crystal	space group	system	functional	remark	result	observed
monoclinic LaNi3Zn9	C2/m, #12	-	r2SCAN	-	colour CIELAB (L*) 80; colour CIELAB (a*) 0.00; colour CIELAB (b*) -2; colour CIELAB (C*) 2	-
monoclinic PNO2F6	C2/m, #12	at 1 GPa	DD-PBE0	-	calculated band gap 9.8 eV	-
L21 HoCu2In	-	point defect Mn_Cu, 1 in 16	PBEsol	doubtful: the cells may be in different spin or electronic states, so their differences needn't come from the stated change	density of states within about 0.4 eV of the Fermi level 1.504 states/eV per atom; spin polarisation near the Fermi level -70.65 %	-
triclinic LiMoS2	P-1, #2	-	r2SCAN+rVV10	-	volume 15 Å³ per atom	volume = 15.02 Å³/atom (diffraction)
Ag2HgI4	I-4	-	r2SCAN	-	refractive indices for light polarised (across c) 2.290; refractive indices for light polarised (along c) 2.284	-
tetragonal rutile SnO2	-	+1.6% uniaxial strain along [110]	AM05	without LO-TO splitting	top optical phonon 716 cm⁻¹	unstrained SnO2 (P42/mnm): highest zone-centre phonon = 781 cm⁻¹ (Raman)
hexagonal FeAl5	P-62m, #189	no spin	PBEsol	-	density of states within about 0.4 eV of the Fermi level 0.496 states/eV per atom; energy relative to the ferromagnetic start 0.00 meV per Fe atom	-
tetragonal LiAlSe2	I4/mcm, #140	-	HSE06	-	calculated band gap 3.3 eV	LiAlSe2 (Pna21): band gap = 3.6 eV (powder, optical band gap)
monoclinic Zn3NiO4	Cm, #8	-	r2SCAN+U	-	density 5.61 g/cm³; energy above competing phases 98 meV/atom	-
orthorhombic La2AuO4	Cmce, #64	-	r2SCAN	-	interband ε2 (0.5 eV) 0.04; interband ε2 (0.75 eV) 0.05; interband ε2 (1 eV) 0.04; interband ε2 (1.25 eV) 0.04; interband ε2 (1.5 eV) 0.05; interband ε2 (2 eV) 2.0	-
tetragonal HfSnSe	P4/nmm, #129	-	PET-OMAD-S (machine-learned potential)	without LO-TO splitting	top optical phonon 230 cm⁻¹	-
FeSc2SnO6	P1	at 600 K	r2SCAN+U	-	cubic forces at classical thermal displacements percent of harmonic 23; four phonon percent of heat carrying phonons scattering 9; tunnelling percent of conductivity 14	-
AgInSnTe4	I-4	-	r2SCAN and r2SCAN+rVV10	signs depend on the cell's orientation	Pockels coefficient (r41) -8.81 pm/V; Pockels coefficient (r63) -8.20 pm/V; Pockels coefficient (r51) 5.40 pm/V; Pockels coefficient (r13) 4.02 pm/V	-
rhombohedral La3BiTe3	R-3, #148	negative charge carriers (e⁻)	HSE06 + SOC	-	Seebeck coefficient at 900 K (doping 1e+18 per cm³) -114 μV/K; Seebeck coefficient at 900 K (doping 1e+19 per cm³) -281 μV/K; Seebeck coefficient at 900 K (doping 1e+20 per cm³) -228 μV/K; Seebeck coefficient at 900 K (doping 1e+21 per cm³) -85 μV/K	-
monoclinic La2Cr2C3	C2/m, #12	on the lattice of La2Mo2C3	r2SCAN	-	mean distance to the nearest neighbour 2.181 Å; mean distance from the Cr site to its 4 nearest neighbours 2.027 Å	-
trigonal Ag3PO4	P-3m1, #164	-	PBEsol	doubtful: it includes the strain energy of another functional's geometry	energy of formation -1.1 eV per atom	Ag3PO4 (P-43n): formation enthalpy = -988.31 kJ/mol